DFT results

Task: estimate the r²SCAN+rVV10 result for hexagonal Rb3OI in #194.
Answer: shear modulus 9.6 GPa, Young's modulus 24.4 GPa, Poisson ratio 0.26, density 3.87 g/cm³, hydrostatic bulk modulus 17.2 GPa and universal anisotropy index 0.01

Q: What does DFT (r2SCAN) give for orthorhombic Sr5In2Bi6 in #55?
A: The shear modulus is 20 GPa and the Young's modulus is 49 GPa.

Q: What does DFT (r2SCAN) give for tetragonal Pt7AlSi2 in #139?
A: The shear modulus is 78.4 GPa, the Young's modulus is 212 GPa, the Poisson ratio is 0.35, the density is 15.9 g/cm³, the hydrostatic bulk modulus is 235 GPa and the universal anisotropy index is 0.49.

Task: estimate the r²SCAN+rVV10 result for orthorhombic NdScTe6 in #59.
Answer: shear modulus 23 GPa and Young's modulus 59 GPa

Q: What does DFT (r2SCAN) give for monoclinic TiSnF6 in #15?
A: The shear modulus is 15.5 GPa, the Young's modulus is 34.9 GPa, the Poisson ratio is 0.13, the density is 3.96 g/cm³, the hydrostatic bulk modulus is 14.8 GPa and the universal anisotropy index is 4.8.

Task: estimate the DFT (r2SCAN) result for LaPt2Cu in R-3m.
Answer: shear modulus 54.9 GPa, Young's modulus 147 GPa, Poisson ratio 0.34, density 13.4 g/cm³, hydrostatic bulk modulus 150 GPa and universal anisotropy index 0.37

Q: What does DFT (r2SCAN) give for Li2O2 in P-6m2?
A: The shear modulus is 38.9 GPa, the Young's modulus is 100 GPa, the Poisson ratio is 0.29, the density is 2.33 g/cm³, the hydrostatic bulk modulus is 80.4 GPa and the universal anisotropy index is 6.2.
As measured, Li2O2 (P63/mmc) has a density of 2.3 g/cm³ and a bulk modulus of 94.77 GPa (powder, synchrotron XRD in a diamond anvil cell to 57 GPa).

Q: What does DFT (r2SCAN) give for orthorhombic Ba3CaSn3 in #63?
A: The shear modulus is 19.0 GPa, the Young's modulus is 46.8 GPa, the Poisson ratio is 0.23, the density is 4.86 g/cm³, the hydrostatic bulk modulus is 28.8 GPa and the universal anisotropy index is 0.24.

Q: What does DFT (r2SCAN) give for trigonal CaY6Si2S14 in #143?
A: The shear modulus is 38 GPa and the Young's modulus is 97 GPa.

Q: What does DFT (r2SCAN) give for rhombohedral Ba6Mg7 in #166?
A: The shear modulus is 8.3 GPa, the Young's modulus is 21.4 GPa, the Poisson ratio is 0.28, the density is 3.25 g/cm³, the hydrostatic bulk modulus is 16.3 GPa and the universal anisotropy index is 0.12.

Task: estimate the DFT (r2SCAN) result for rhombohedral MgGa12Al6 in #148.
Answer: shear modulus 8.7 GPa, Young's modulus 24.9 GPa, Poisson ratio 0.44, density 5.24 g/cm³, hydrostatic bulk modulus 66.1 GPa and universal anisotropy index 2.1

Task: estimate the DFT (r2SCAN) result for orthorhombic Ti4MoCo in #65.
Answer: shear modulus 60 GPa and Young's modulus 157 GPa

Task: estimate the DFT (r2SCAN) result for wolframite InTaO4 in P2/c.
Answer: shear modulus 76 GPa and Young's modulus 202 GPa

Q: What does DFT (PBEsol) give for monoclinic Co2(AsO4)Cl in #11?
A: The shear modulus is 35 GPa and the Young's modulus is 93 GPa.